DFT results

intermetallic Ti3VZn2 (space group P4/mmm) / DFT (r2SCAN) / vanadium electric field gradient (V_zz): 3.08 ×10²¹ V/m² / electric field gradient asymmetry η at the vanadium nucleus: 0.32 / absolute value of eQV_zz/h at the vanadium nucleus: 3.88 MHz / highest nuclear quadrupole resonance frequency of vanadium: 0.822 MHz / zinc electric field gradient (V_zz): -0.76 ×10²¹ V/m² / electric field gradient asymmetry η at the zinc nucleus: 0.87
Ba2CaAl2As4 (space group C2/m), La on Ca's site / r2SCAN+rVV10 with HSE06 band edges / (+/0) defect level above the top of the valence band: 0.82 eV / (+/0) defect level below the bottom of the conduction band: 0.02 eV
BiInO3 (bismuth indium oxide) (space group Pnma), (121) facet / DFT (r2SCAN) (remark: perhaps lowered by a distortion) / specific surface energy: 0.92 J/m²
intermetallic Ti3Sn (space group Pm-3m) / WC / DOS within ~0.4 eV of E_F: 1.514 states/eV per atom
Au3GeS4 (space group I-42m) / hybrid DFT (HSE06) / ΔE_f: 0.00 eV atom⁻¹
intermetallic CrIr3 (space group P6_3/mmc) / PBEsol+DMFT / largest local d moment surviving at long times in the paramagnet: 0.528 μB / largest instantaneous d-electron local moment: 2.107 μB
Cs2Li4BiSb (space group Pmm2) / DFT (PBEsol) / lowest Γ-point phonon frequency excluding acoustic modes (imaginary reported as negative): 32.26 1/cm
monoclinic ZrO2 (space group P2_1/c), Sr-Ti pair (Sr_Zr–Ti_Zr) / hybrid DFT (HSE06) (remark: the host may rearrange around Sr_Zr–Ti_Zr(0); the host may rearrange around Sr_Zr(0)) / binding energy of the complex ((Sr_Zr–Ti_Zr)^0 formed from Sr_Zr^0 + Ti_Zr^0, positive means attraction): 0.85 eV
intermetallic CaRhPtAl5 (space group Imm2) / DFT (r2SCAN) / ⟨V_Bader⟩(Ca): 14.4 Å3 / ⟨V_Bader⟩(Rh): 36.6 Å3 / ⟨V_Bader⟩(Pt): 38.3 Å3 / ⟨V_Bader⟩(Al): 11.0 Å3
K2US3 (space group C2/m) / r2SCAN+rVV10 / stiffness coefficient c44: 23.1 GPa / stiffness coefficient c55: 22.8 GPa / stiffness coefficient c66: 25.9 GPa / stiffness coefficient c15: -6.5 GPa / stiffness coefficient c25: 9.1 GPa / stiffness coefficient c35: 1.8 GPa
LuCo4Sn3Sb9 (space group R3) / r2SCAN+rVV10 / crystal density: 8.30 g cm⁻³ / E_compound − E_competing phases: 62 meV/atom / cohesive energy: 3.71 eV atom⁻¹
ferberite (FeWO4) (space group P2/c) / B3LYP / spin magnetic moment of Fe: 3.40 μB [experiment: ordered moment 4.75 μB (for Fe, at 30 K, by neutron diffraction, on a powder)]
Sr2HfTiO6 (strontium hafnium titanium oxide) (space group Fm-3m) / DFT (r2SCAN) / highest nuclear quadrupole resonance frequency of oxygen: 0.021 MHz
Mn2RhPt5 (space group Pbam) / DFT (r2SCAN) / ⟨V_Bader⟩(Mn): 9.6 Å3 / ⟨V_Bader⟩(Rh): 14.6 Å3 / ⟨V_Bader⟩(Pt): 16.8 Å3
wurtzite ZnO / DFT (r2SCAN) / absolute value of eQV_zz/h at the oxygen nucleus: 0.096 MHz / highest nuclear quadrupole resonance frequency of oxygen: 0.029 MHz
Sr2PdGe (strontium palladium germanide) (space group Amm2) / DFT (r2SCAN) / shear modulus: 15.1 GPa / elastic modulus: 40.2 GPa / ν: 0.33 / crystal density: 5.07 g cm⁻³ / bulk modulus of elasticity: 40.0 GPa / universal anisotropy index A^U: 0.90